Calculated properties

ThCoGe (Pnma), (010) surface
functional: PET-MAD
ETS for NH3 dissociation (relaxed and evaluated with an ML potential): -0.18 eV
non-dissociative NH3 adsorption energy for structures optimised and evaluated with a machine-learning interatomic potential: -1.10 eV
machine-learned force field (MLFF) energy of side-by-side NH3 dissociation products at MLFF-optimized geometries: -1.27 eV

Zr6FeAl2 (P-62m)
functional: PBEsol
volume: 20 Å³/atom
expt.: volume 20.29 Å³/atom (diffraction)

CuMn7O12 (P1)
functional: r2SCAN
volumetric mass density: 5.37 g/cm3
E_hull (compound itself excluded from the hull): 27 meV/atom
density of states at the Fermi energy: 0.20 per eV per atom

Cr3Sn (Pm-3n)
functional: PBEsol
polycrystalline Poisson's ratio ν (Hill average): 0.306
vL (polycrystal): 6.355 km/s
transverse sound velocity vt of the polycrystalline aggregate: 3.361 km/s
ΘD (elastic): 472.8 K

Rb2KInCl6 (Fm-3m)
functional: r2SCAN+rVV10
volumetric mass density: 2.85 g/cm3
E_hull (compound itself excluded from the hull): 46 meV/atom
cohesion energy: 3.29 eV atom⁻¹

GdZnSi (P63/mmc)
functional: PBE
volumetric mass density: 6.88 g/cm3
E_hull (compound itself excluded from the hull): 6 meV/atom
cohesion energy: 3.75 eV atom⁻¹
density of states at the Fermi energy: 0.64 per eV per atom

Ta2ReRu (Fm-3m)
functional: r2SCAN
ΔEf: -0.4 eV atom⁻¹

LaIn3O6 (R-3)
functional: r2SCAN
electron effective mass: 0.37 mₑ

wurtzite zinc monoselenide (P63mc), at 2 gigapascals
functional: PBEsol
orientationally averaged effective hole mass (harmonic average): 0.267 mₑ
expt.: ZnSe (phase not stated) at ambient pressure: hole mass 0.6 m_e (300 K, zincblende and wurtzite not distinguished)

L12 AgPt3
functional: LAK
remark: doubtful
ΔH_mix from the Fm-3m end members Pt and Ag: -6.106 meV/atom

Zr5Sb4 (P63/mcm)
functional: r2SCAN+rVV10
ΔEf: -0.8 eV atom⁻¹

TiV2C (I4/mmm)
functional: PBE
volume: 12 Å³/atom

lithium calcium germanate (I-42m)
functional: PBEsol+D3
volume: 11 Å³/atom
expt.: volume 10.89 Å³/atom (diffraction)

dilithium imide (P21/m)
functional: HSE06
computed direct band gap: 4.29 eV

TaW2 (I4/mmm)
functional: PET-OMAD-S (machine-learned potential)
C44: 99.23 GPa
polycrystalline Poisson's ratio ν (Hill average): 0.332
vL (polycrystal): 4.497 km/s
transverse sound velocity vt of the polycrystalline aggregate: 2.254 km/s
ΘD (elastic): 296.9 K

LaPt3Si (P4mm)
functional: r2SCAN
ΔEf: -1.2 eV atom⁻¹

NbIr3 (Pm-3m)
functional: PET-OMAD, Reuss's bound at 300 K (on a structure that the potential relaxed and DFT didn't)
KR (300 K, MLIP): 310 GPa

Ac2RuGa (Pmmn)
functional: r2SCAN+rVV10
ΔEf: -0.4 eV atom⁻¹

KF3 (R-3m)
functional: HSE06
computed band gap: 4.6 eV

Be-doped GaAs (10^18.95 cm⁻³) grown at 875 °C with an anion share of 0.5
functional: VASP (PBEsol)
log₁₀(p/cm⁻³): 18.95
log10 of the compensating charge concentration in cm⁻³: 14.27
thermodynamic supersaturation: -0.900 eV

lanthanum tritelluride (P21/m)
functional: rev-vdW-DF2
volume: 35 Å³/atom

disodium selenate (Fddd), temperature: 300
functional: r2SCAN
largest eigenvalue of κ_lat (r2SCAN, phonon BTE, T = 300 K): 2.04 W m-1 K-1
smallest principal value of the lattice thermal conductivity tensor at room temperature from the Boltzmann transport equation with r²SCAN: 1.55 W m-1 K-1
κL anisotropy (max/min) at room temperature from the r²SCAN phonon BTE: 1.32
direction-averaged phonon thermal conductivity of the isotopically pure crystal at room temperature from the Boltzmann transport equation with r2SCAN: 1.74 W m-1 K-1
mean relative phonon linewidth at room temperature (r2SCAN): 5.7 %
r2SCAN coherence fraction κC/(κP + κC) at room temperature: 22 %

Pb2TiSnO6 (P4/mmm)
functional: SevenNet-l3i5+D3(BJ) (machine-learned potential)
G_VRH: 85.17 GPa
E_Hill: 217.1 GPa
C11: 280.3 GPa
C12: 95.07 GPa
C13: 100.5 GPa
C33: 289.8 GPa

Cu2MnO3 (Cmc21)
functional: r2SCAN
maximum on-site magnetic moment: 3.20 μ_B
saturation magnetisation μ_0M_s: 0.51 T
spin polarization ratio at the Fermi energy (absolute value): 100 %
energy by which FM order is favored over the best competing order: 94 meV per magnetic atom

GaAs grown at 550 °C with anion share 0.3, incorporating 50% GaSb and 10^17.5 zinc atoms per cm³
functional: HSE (33% exact exchange) defect and phase energies with PBEsol corrections in mass action
base-10 logarithm of the equilibrium solubility in cm⁻³: 19.77
thermodynamic supersaturation: -0.773 eV

W2Cr7Os3C8 (P-6m2)
functional: r2SCAN
volume: 10 Å³/atom

KLi2PS4 (I-42m)
functional: r2SCAN
computed direct band gap: 2.79 eV

CsNb3S6 (P-62m)
functional: r2SCAN
maximum on-site magnetic moment: 0.13 μ_B
saturation magnetisation μ_0M_s: 0.03 T
spin polarization ratio at the Fermi energy (absolute value): 33 %

Co2Pd4Pt4Si (P4/mmm)
functional: r2SCAN
volumetric mass density: 13.90 g/cm3
E_hull (compound itself excluded from the hull): 94 meV/atom
cohesion energy: 5.05 eV atom⁻¹

cubic indium monophosphide (F-43m), (111) plane strained biaxially by +1%
functional: r2SCAN
computed band gap: 0.9 eV
expt.: unstrained InP (F-43m): band gap 1.3 eV (300 K)

cubic strontium dichloride, (110) plane strained biaxially by -0.5%
functional: PBE+D3(BJ)
volume: 28 Å³/atom
expt.: unstrained SrCl2 (Fm-3m): volume 28.23 Å³/atom (diffraction)

Sr2CrRuO6 (R-3), double counting: following, kelvin: 600
functional: PBEsol+DMFT at 600 K
DMFT magnetic-ion character of the band-edge states (lesser of the two edge values, 0 if there is no gap or a broad band defines it): 40 %